Simulation summary

When RhIn (Pm-3m) is measured, the volume is 16.32 Å³/atom (diffraction).
Task: estimate the a learned potential, on a structure that the potential relaxed and DFT didn't result for RhIn (space group P6/mmm).
Answer: MLIP-relaxed volume (no DFT relaxation) 19.23 Å^3/atom, E_f (MLIP energy and geometry, not DFT-relaxed) -0.340 eV per atom and ML-potential decomposition energy (negative if stable, structure relaxed by the potential and not by DFT) 203 meV atom⁻¹

Q: What does a learned potential, on a structure that the potential relaxed and DFT didn't give for HB₃O₅ (space group P2₁)?
A: The MLIP-relaxed volume (no DFT relaxation) is 6.69 Å^3/atom, the E_f (MLIP energy and geometry, not DFT-relaxed) is -2.367 eV per atom and the ML-potential decomposition energy (negative if stable, structure relaxed by the potential and not by DFT) is 69 meV atom⁻¹.